Task: estimate the PBEsol result for orthorhombic Au2Ag in Immm, orthorhombic.
Answer: lowest optical phonon at the zone centre (negative if imaginary) 70.92 cm⁻¹, mean linear thermal expansion coefficient at 300 K 14.83 10⁻⁶/K, mean Grüneisen parameter at 300 K 2.864, heat capacity at constant pressure at 300 K 76.62 J/(mol K) and entropy at 298.15 K 136.17 J/(mol K)

Task: estimate the PBEsol result for MgLaCuP2 in P3m1.
Answer: lowest optical phonon at the zone centre (negative if imaginary) 101.8 cm⁻¹, mean linear thermal expansion coefficient at 300 K 13.01 10⁻⁶/K, thermal expansion coefficient across the c axis at 300 K 12.19 10⁻⁶/K, thermal expansion coefficient along the c axis at 300 K 14.67 10⁻⁶/K, mean Grüneisen parameter at 300 K 1.725 and heat capacity at constant pressure at 300 K 116.25 J/(mol K)

Task: estimate the r²SCAN result for half-Heusler HfIrBi in F-43m, cubic.
Answer: lowest optical phonon at the zone centre (negative if imaginary) 138.4 cm⁻¹, mean linear thermal expansion coefficient at 300 K 7.018 10⁻⁶/K, mean Grüneisen parameter at 300 K 1.758, heat capacity at constant pressure at 300 K 73.23 J/(mol K) and entropy at 298.15 K 117.90 J/(mol K)

Task: estimate the r²SCAN result for orthorhombic HgCd2S2Se in Imm2, orthorhombic.
Answer: lowest optical phonon at the zone centre (negative if imaginary) 24.39 cm⁻¹, mean linear thermal expansion coefficient at 300 K 1.917 10⁻⁶/K, mean Grüneisen parameter at 300 K 0.224, heat capacity at constant pressure at 300 K 141.60 J/(mol K) and entropy at 298.15 K 250.38 J/(mol K)

Task: estimate the r²SCAN result for cubic CaMg3 in Fm-3m, cubic.
Answer: lowest optical phonon at the zone centre (negative if imaginary) 169.8 cm⁻¹, mean linear thermal expansion coefficient at 300 K 23.04 10⁻⁶/K, mean Grüneisen parameter at 300 K 1.464, heat capacity at constant pressure at 300 K 98.56 J/(mol K) and entropy at 298.15 K 134.96 J/(mol K)

Task: estimate the PBEsol result for cubic Cs2KAlH6 in Fm-3m, cubic.
Answer: lowest optical phonon at the zone centre (negative if imaginary) 67.42 cm⁻¹, mean electronic relative permittivity 3.653, mean linear thermal expansion coefficient at 300 K 26.38 10⁻⁶/K, mean Grüneisen parameter at 300 K 1.292, heat capacity at constant pressure at 300 K 151.5 J/(mol K) and entropy at 298.15 K 201.8 J/(mol K)

Task: estimate the PBEsol result for cotunnite (lead(II) chloride) (PbCl2).
Answer: lowest optical phonon at the zone centre (negative if imaginary) 24.16 cm⁻¹, mean linear thermal expansion coefficient at 300 K 25.82 10⁻⁶/K, mean Grüneisen parameter at 300 K 1.359, heat capacity at constant pressure at 300 K 74.88 J/(mol K) and entropy at 298.15 K 133.74 J/(mol K)
As measured, it has a linear thermal expansion coefficient of 31 10⁻⁶/K (293 to 393 K), a heat capacity of 77.1 J/(mol K) (298 K) and a standard entropy of 136 J/(mol K) (298.15 K).

Q: What does PET-OMAD-S (machine-learned potential) give for orthorhombic ordered Ge0.5Si0.5O2 in Cmmm, orthorhombic?
A: The lowest optical phonon at the zone centre (negative if imaginary) is 159.7 cm⁻¹, the mean linear thermal expansion coefficient at 300 K is 5.203 10⁻⁶/K, the mean Grüneisen parameter at 300 K is 1.284, the heat capacity at constant pressure at 300 K is 47.88 J/(mol K) and the entropy at 298.15 K is 34.41 J/(mol K).

Q: What does PBEsol give for orthorhombic tellurium dioxide (TeO2) in Fdd2, orthorhombic (remark: doubtful: it relaxed to a cell whose proportions differ from the given one's by over 8%)?
A: The lowest optical phonon at the zone centre (negative if imaginary) is 139.5 cm⁻¹, the mean linear thermal expansion coefficient at 300 K is 16.46 10⁻⁶/K, the mean Grüneisen parameter at 300 K is 0.707, the heat capacity at constant pressure at 300 K is 59.85 J/(mol K) and the entropy at 298.15 K is 69.96 J/(mol K).
Measurements on TeO2 (P41212) find a heat capacity of 16 cal/(mol K) (298 K) and a standard entropy of 16.99 cal/(mol K) (298 K). Measurements on TeO2 (amorphous) find a linear thermal expansion coefficient of 17 10⁻⁶/K. Measurements on TeO2 (paratellurite, P41212) find a Grüneisen parameter of 0.9 (298 K).

Task: estimate the PET-OMAD-S (machine-learned potential) result for full-Heusler ZrRu2Sn.
Answer: lowest optical phonon at the zone centre (negative if imaginary) 184.7 cm⁻¹, mean linear thermal expansion coefficient at 300 K 7.221 10⁻⁶/K, mean Grüneisen parameter at 300 K 1.792, heat capacity at constant pressure at 300 K 94.68 J/(mol K) and entropy at 298.15 K 121.20 J/(mol K)

Task: estimate the PBEsol result for orthorhombic ordered GaP0.6As0.4 in Imm2, orthorhombic.
Answer: lowest optical phonon at the zone centre (negative if imaginary) 64.71 cm⁻¹, mean linear thermal expansion coefficient at 300 K 5.028 10⁻⁶/K, mean Grüneisen parameter at 300 K 0.671, heat capacity at constant pressure at 300 K 44.96 J/(mol K) and entropy at 298.15 K 58.52 J/(mol K)

Task: estimate the PBEsol result for W2IrRh in Cmmm.
Answer: lowest optical phonon at the zone centre (negative if imaginary) 82.87 cm⁻¹, mean linear thermal expansion coefficient at 300 K 6.037 10⁻⁶/K, mean Grüneisen parameter at 300 K 2.285, heat capacity at constant pressure at 300 K 97.72 J/(mol K) and entropy at 298.15 K 137.16 J/(mol K)

Q: What does PET-OMAD-S (machine-learned potential) give for orthorhombic SrMgGe in Pnma, orthorhombic?
A: The lowest optical phonon at the zone centre (negative if imaginary) is 77.81 cm⁻¹, the mean linear thermal expansion coefficient at 300 K is 19.80 10⁻⁶/K, the mean Grüneisen parameter at 300 K is 1.506, the heat capacity at constant pressure at 300 K is 73.44 J/(mol K) and the entropy at 298.15 K is 109.83 J/(mol K).

Task: estimate the r²SCAN result for orthorhombic RhCu2Al4 in Cmmm, orthorhombic.
Answer: lowest optical phonon at the zone centre (negative if imaginary) 110.1 cm⁻¹, mean linear thermal expansion coefficient at 300 K 10.52 10⁻⁶/K, mean Grüneisen parameter at 300 K 1.693, heat capacity at constant pressure at 300 K 160.30 J/(mol K) and entropy at 298.15 K 183.26 J/(mol K)

Task: estimate the PBEsol result for Ti2MoSi6 in C222.
Answer: lowest optical phonon at the zone centre (negative if imaginary) 137.1 cm⁻¹, mean linear thermal expansion coefficient at 300 K 7.770 10⁻⁶/K, mean Grüneisen parameter at 300 K 1.551, heat capacity at constant pressure at 300 K 194.76 J/(mol K) and entropy at 298.15 K 180.54 J/(mol K)

Q: What does PET-OMAD-S (machine-learned potential) give for AuAg in Pmmn?
A: The lowest optical phonon at the zone centre (negative if imaginary) is 57.97 cm⁻¹, the mean linear thermal expansion coefficient at 300 K is 14.20 10⁻⁶/K, the mean Grüneisen parameter at 300 K is 2.450, the heat capacity at constant pressure at 300 K is 50.30 J/(mol K) and the entropy at 298.15 K is 88.70 J/(mol K).
In experiments on Au0.5Ag0.5 (alloy, Fm-3m), the linear thermal expansion coefficient is 16.4 10⁻⁶/K (273 to 373 K, weighing in water at several temperatures).